First-principles data

Crystal  Symmetry  Case  Theory  Remark  Result  experiment
lead metastannate  #12  -  rev-vdW-DF2  doubtful: the k-points may have missed a band edge, or a crossing of bands  calculated band gap 1.87 eV  PbSnO3 (Fd-3m): band gap = 2.8 eV (powder, UV-vis diffuse reflectance)
lanthanum-silicon-oxygen glass (18.2 at.% La, 18.2 at.% Si and 63.6 at.% O)  -  F on the O site, site-averaged  r2SCAN meta-GGA  the same calculation in HSE06 failed its lab check; a learned potential made the glass  transition level above valence band (+1/0) 4.20 eV; transition level above valence band (0/-1) 3.72 eV; transition level above valence band (+1/-1) 3.96 eV  -
Hf3Cu2Al7  R-3m  -  r2SCAN meta-GGA  -  resistivity times mean free path along worst axis 27.4 ×10⁻¹⁶ Ω m²  -
ZnCrTiS4  Imma  -  r2SCAN meta-GGA  -  mean phonon frequency (Zn) 149 cm-1; mean phonon frequency (Cr) 221 cm-1; mean phonon frequency (Ti) 207 cm-1; mean phonon frequency (S) 268 cm-1  -
orthorhombic potassium cyanide  #59  -  r²SCAN+D3  -  lattice constant a 4.152 Å; lattice constant b 6.023 Å; lattice constant c 5.289 Å  a = 4.2 Å (neutron diffraction, on the paper's own axes)
Ag₃PdCl₇  #8  -  r²SCAN + spin-orbit coupling  -  valence spin splitting 89 meV; conduction spin splitting 0.00 meV; conduction spin splitting coefficient α 0.08 eV Å  -
Al  Fm-3m  -  r2SCAN meta-GGA  -  density 2.82 g/cm³; energy above competing phases 1 meV/atom; cohesive energy 3.59 eV/atom; states at Fermi level 0.37 per eV per atom  density = 2.7 g/cm³ (cubic, 293 K), cohesive energy = 3.39 eV per atom (sublimation energy)
Ni₃Bi  #221  -  PBEsol+SOC  -  density of states within about 0.4 eV of the Fermi level 0.841 states/eV per atom  -
AgSnVO₅  #15  -  r²SCAN + spin-orbit coupling  -  r2SCAN gap with the coupling 1.58 eV  -
Ni₃Pt₄Cu  #123  -  r2SCAN meta-GGA  doubtful  shear modulus (Hill average) 91.38 GPa; Young's modulus (Hill average) 241.8 GPa; elastic constant C11 365.5 GPa; elastic constant C12 146.2 GPa; elastic constant C13 188.6 GPa; elastic constant C33 276.6 GPa  -
Na₂CuMgF₆  #14  -  r2SCAN meta-GGA  -  formation energy -2.90 eV per atom  -
indium gallium zinc oxide  #10  Li on the Zn site adjacent to an O vacancy defect, chemically ordered alloy  HSE06 hybrid DFT  -  net spin moment (charge +1) 0 μB; net spin moment (charge -1) 0 μB  -
LaRhCuGa₂  #129  -  r2SCAN meta-GGA  -  width of hyperbolic range 0.00 eV; mean interband ε2 from 800 to 2500 nm 41  -
BAs₃O₆  #1  -  r²SCAN+rVV10  -  electron self-trapping energy 1.17 eV; depth of the self-trapped electron's level 3.85 eV; self-trapping energy of an electron on a metal or metalloid 1.17 eV  -
Cc BiScO3(010) on Fd-3m Ge(110)  -  -  r²SCAN+rVV10  -  work of separation 1.35 J/m²; shortest distance across 1.83 Å; interface dipole -1.08 eV  -
Sr₂Mg₂Sb₃  #12  temp. 600 K  r²SCAN+rVV10  -  lattice thermal conductivity 1.1 W/(m K); isotopically pure lattice thermal conductivity 1.1 W/(m K); lattice thermal conductivity in 100 nm grains 0.93 W/(m K); lattice thermal diffusivity 0.83 mm²/s; isochoric heat capacity 1.32 MJ/(m³ K); heat capacity weighted anharmonic linewidth percent of frequency 3.0  -